Simulation summary

With revPBE+D3, we obtain for BIBO (bismuth triborate) a bulk modulus B0 of 48 GPa. As measured, it has a bulk modulus of 38 GPa (high-pressure powder XRD).
Calculations on SmNiGa4 (space group Cmcm) with r2SCAN yield a bulk modulus B0 of 95 GPa.